Laboratory data

- GaPd (FeSi type, P213, 8 atoms per cell): unit cell volume (measured) 116.9 Å³, or 14.62 Å³ per atom
- LaNb7O19 (P321, Z = 2, diffraction): unit cell volume (measured) 679.6 Å³, or 12.58 Å³ per atom
- HgBa2CaCu2O6 (tetragonal, P4/mmm, Z = 1, Tc 121 K): unit cell volume (measured) 188.1 Å³, or 15.68 Å³ per atom
- YbTe (Fm-3m, Z = 4): unit cell volume (measured) 257.3 Å³, or 32.16 Å³ per atom